DFT results

Pb<sub>2</sub>SnS<sub>3</sub> (I4/mmm)
functional: DFT (PBEsol)
volumetric mass density: 6.965 g/cc
average nearest-neighbor distance ⟨d<sub>NN</sub>⟩: 2.890 Å
cell length a: 4.136 Å
unit cell dimension c: 17.55 Å
⟨d⟩ from the S site to its 6 NNs: 2.925 Å

ordered K<sub>0.75</sub>Li<sub>1.25</sub>S (P-43m)
functional: DFT-LDA
cell volume per atom: 21 Å^3/atom

LiCu<sub>5</sub>Si<sub>2</sub> (P4/mmm)
functional: r2SCAN meta-GGA
volumetric mass density: 6.81 g/cc
formation energy ΔE<sub>cp</sub> relative to the most competing phases: 46 meV atom⁻¹
cohesive energy: 3.91 eV atom⁻¹
density of states at the Fermi level: 0.21 per eV per atom

Ca<sub>4</sub>SbBr<sub>5</sub> (C2/m)
functional: r2SCAN+rVV10
calculated E<sub>P</sub> at the smallest direct gap: 1.07 eV

Pt<sub>3</sub>Au<sub>2</sub>Ga<sub>6</sub>Al<sub>4</sub> (I4/mmm)
functional: r2SCAN meta-GGA
magnetic moment per atom: 0.0 Bohr magnetons per atom

CsLiMnP<sub>2</sub> (I-4m2)
functional: DFT (PBE)
E<sub>f</sub>: -0.4 eV atom⁻¹

(010) monoclinic ZrO<sub>2</sub> surface (P2<sub>1</sub>/c), film 10.5 angstroms in thickness
functional: DFT-LDA
surface ionization potential (IP): 4.0 eV

antifluorite Li<sub>2</sub>O
functional: DFT (PBEsol)
remark: doubtful
direction-averaged lattice contribution to the thermal conductivity at 300 K: 21.27 W/m-K
κ<sub>l</sub>,avg (300 K, no isotope scattering): 21.99 W/m-K

Na2O2 (P4/mbm)
functional: r2SCAN+rVV10
calculated band gap: 2.6 eV

rock-salt MgSe (Fm-3m), +3% uniaxial strain along [110]
functional: PET-MAD-S 1.6 (machine-learned potential)
cell volume per atom: 21 Å^3/atom

Zn2NiF6 (P-31m)
functional: r2SCAN+rVV10
volumetric mass density: 5.11 g/cc
formation energy ΔE<sub>cp</sub> relative to the most competing phases: 35 meV atom⁻¹
cohesive energy: 3.98 eV atom⁻¹

ordered GaSn<sub>0.5</sub>Si<sub>0.5</sub>S<sub>3</sub> (P1)
functional: DFT (PBEsol)
E<sub>f</sub>: -0.6 eV atom⁻¹

Sr(BrO<sub>3</sub>)<sub>2</sub> (Fdd2)
functional: r2SCAN meta-GGA
volumetric mass density: 3.90 g/cc
formation energy ΔE<sub>cp</sub> relative to the most competing phases: 100 meV atom⁻¹
cohesive energy: 3.11 eV atom⁻¹

ordered Mg<sub>0.5</sub>Hg<sub>0.5</sub>S (P-4m2)
functional: r2SCAN meta-GGA
hole effective mass (harmonic mean over directions): 0.421 m_e
G<sub>VRH</sub>: 17.48 GPa
Young's modulus (Voigt–Reuss–Hill average): 47.74 GPa
elastic stiffness constant C<sub>11</sub>: 91.31 GPa
elastic stiffness constant C<sub>12</sub>: 37.73 GPa

RhPd<sub>3</sub>Be<sub>4</sub> (Im-3m)
functional: phonons alone in r2SCAN, at 300 K
r2SCAN electron mean free path at 300 K: 36.5 nm

Na<sub>2</sub>TlGdO<sub>4</sub> (Fmmm)
functional: r2SCAN meta-GGA
calculated E<sub>g</sub>^dir: 1.25 eV

LiGeP (P6<sub>3</sub>mc)
functional: r2SCAN meta-GGA
volumetric mass density: 3.25 g/cc
cohesive energy: 3.30 eV atom⁻¹

KMn3AsS2 (Immm)
functional: r2SCAN meta-GGA
volumetric mass density: 3.32 g/cc
formation energy ΔE<sub>cp</sub> relative to the most competing phases: 18 meV atom⁻¹
cohesive energy: 3.73 eV atom⁻¹

LiCaSb (Pnma)
functional: DFT (PBE)
cell volume per atom: 25 Å^3/atom

K<sub>3</sub>CoO<sub>4</sub> (I-42m)
functional: r2SCAN meta-GGA
volumetric mass density: 2.77 g/cc
formation energy ΔE<sub>cp</sub> relative to the most competing phases: 69 meV atom⁻¹
cohesive energy: 3.68 eV atom⁻¹

Li<sub>4</sub>HI<sub>3</sub> (Pm-3m)
functional: DFT-LDA
mean clamped-ion dielectric constant: 4.447
static refractive index n(0) averaged over directions: 2.109
linear birefringence (e-ray index minus o-ray index): 0.000

CsRbPd2F6 (I422), no spin
functional: r2SCAN+rVV10
cell volume per atom: 16 Å^3/atom

Na2MnFeH6 (R3m)
functional: DFT (PBE)
E<sub>f</sub>: 0.0 eV atom⁻¹

SrZnSbAs (Pnma)
functional: r2SCAN meta-GGA
magnetic moment per atom: 0.0 Bohr magnetons per atom

SnSTe (P3m1), ultrathin sheet, layer count 2
functional: r2SCAN+D3(BJ)
cleaving energy: 0.3 J/m²

rock-salt CaSe (Fm-3m)
functional: DFT (PBEsol)
electron effective mass m*: 0.37 m_e

ordered Sc<sub>0.5</sub>Ga<sub>0.5</sub>N (P3m1), (0001)-plane biaxial strain: -2%
functional: DFT (PBEsol)
ε<sub>⊥</sub> (normal to the (0001) plane): 2.287 %

Cd<sub>2</sub>ZnSe<sub>3</sub> (I-4m2)
functional: DFT (PBEsol)
hole effective mass (harmonic mean over directions): 0.157 m_e
G<sub>VRH</sub>: 18.48 GPa
Young's modulus (Voigt–Reuss–Hill average): 49.96 GPa
elastic stiffness constant C<sub>11</sub>: 85.63 GPa
elastic stiffness constant C<sub>12</sub>: 32.51 GPa

Tl<sub>2</sub>ZrS<sub>3</sub> (P2<sub>1</sub>/m)
functional: HSE06 hybrid DFT
calculated band gap: 1.4 eV

chalcopyrite LiGaTe<sub>2</sub>
functional: an optimally tuned hybrid (PBE-based)
tuned short-range Hartree–Fock exchange fraction: 35.0 %
position variance ⟨r²⟩ − ⟨r⟩² of the tuning Wannier function: 2.89 Å²

ordered Sn<sub>0.25</sub>Ge<sub>0.125</sub>Si<sub>0.625</sub> (P-42m), neutral Si interstitial (Si<sub>i</sub>), supercell size: 32 atoms, reference: pure elements
functional: optB88-vdW
remark: doubtful: it includes the strain energy of another functional's geometry
ΔE<sub>f</sub>: 3.7 eV

AlB2-type TaB<sub>2</sub> (P6/mmm)
functional: rSCAN
cell volume per atom: 9 Å^3/atom
observed: volume 8.93 Å³/atom (diffraction)